Calculated properties

Within DFT-PBEsol, zinc-blende tungsten carbide is found to have an atomic volume of 13 A^3/atom. Experiment gives WC (P-6m2) a volume of 10.32 Å³/atom (diffraction).
Al2 Ga2 P3 Sb1 in R3m was studied in DFT-HSE06, where its theoretical band gap Eg equals 0.8 eV.
Within DFT-r2SCAN, Sn4O in Pm-3m is found to have a lowest zone-center optical phonon frequency (negative if imaginary) of -205.6 cm-1.
Mo1 Pt8 in I4/mmm was studied in DFT-r2SCAN, where its C11 equals 383 GPa, its C12 equals 204 GPa, its C13 equals 237 GPa, its C33 equals 369 GPa, its C44 equals 108 GPa and its C66 equals 68.5 GPa.
Within DFT-r2SCAN, Mg3Ga4Al4 in Immm is found to have a Ga 4s projected DOS at the Fermi level (states/eV per Ga atom) of 0.070, a Ga 4p projected DOS at the Fermi level (states/eV per Ga atom) of 0.35 and an Al 3p projected DOS at the Fermi level (states/eV per Al atom) of 0.20.
AgNiInF6 in P-31c was studied in DFT-HSE06, where its magnitude of the largest Ni magnetic moment within atomic spheres equals 1.76 μ_B.
Bi2 O4 Sr1 in C2/m was studied in HSE06+D3(BJ), where its theoretical band gap Eg equals 3.7 eV.
Within DFT-r2SCAN, Ga1 Hf4 Rh1 in I422 is found to have a R(450 nm) of 47 %, a R(550 nm) of 53 %, a R(633 nm) of 62 % and a R(650 nm) of 64 %.
In2 La1 Sn1 in P4/mmm was studied in DFT-r2SCAN, where its modulus of rigidity equals 26.5 GPa, its Young modulus equals 68.7 GPa, its negative ratio of transverse to axial strain equals 0.30, its ρ_calc equals 7.41 g/cm3, its bulk modulus B equals 56.3 GPa and its universal anisotropy factor AU equals 0.10.
B2 Pd1 Pt5 in Immm was studied in DFT-HSE06, where its theoretical band gap Eg equals 0.0 eV.
Within DFT-r2SCAN, In3 La3 Zn1 in C2/m is found to have a saturation magnetization of 0.024 T and a spin polarization ratio at the Fermi level of 38 %.
Within DFT-PBEsol, Ca4 Li1 N6 P3 in Im-3m (on the lattice of LiCa4B3N6) is found to have a lowest zone-center optical phonon frequency (negative if imaginary) of -630.9 cm-1.